nickel orthosilicate spinel by BEEF-vdW -> spin moment of Ni 1.58 μB; vs lab value: Ni2SiO4 (Pnma): ordered moment 2.08 μB (for Ni, 2 K, neutron powder diffraction)